Simulation summary

[r2SCAN] Cu3TeS3Br (space group R3m, #160): volume = 20.6 Å³ per atom
[MACE-MPA-0 (machine-learned potential)] NaZrRhSn (space group F-43m): volume = 18.2 Å³ per atom
[r2SCAN+rVV10] LaC9 (space group P-62m): volume = 11.2 Å³ per atom
[MACE-MPA-0 (machine-learned potential)] W2Ta5 (space group C2/m, #12): volume = 17.5 Å³ per atom
[r2SCAN+rVV10] AgP10 (space group P-1, #2): volume = 21.8 Å³ per atom
[MACE-MPA-0 (machine-learned potential)] Au3Ag2MgSr (space group C2, #5): volume = 21.0 Å³ per atom
[r2SCAN] Co3DyP2 (space group Pmmn, #59): volume = 12.9 Å³ per atom
[r2SCAN] KIr4O8 (space group I4/m): volume = 12.2 Å³ per atom [expt.: volume = 12.23 Å³/atom (110 K, diffraction)]
[r2SCAN+rVV10] C4H5CdN3O6 (space group P2_1/c, #14): volume = 10.2 Å³ per atom [expt.: volume = 10.47 Å³/atom (298 K, diffraction)]
[HISS] Ag7Au3 (space group C2/m, #12): volume = 17.6 Å³ per atom
[EAM (force field)] AlCuNiZr (space group P-3m1, #164): volume = 15.5 Å³ per atom
[HISS] MnSiO3 (space group R-3, #148), (0001)-plane biaxial strain: +1.6%: volume = 9.6 Å³ per atom [expt.: unstrained MnSiO3 (P-1): volume = 11.50 Å³/atom (diffraction)]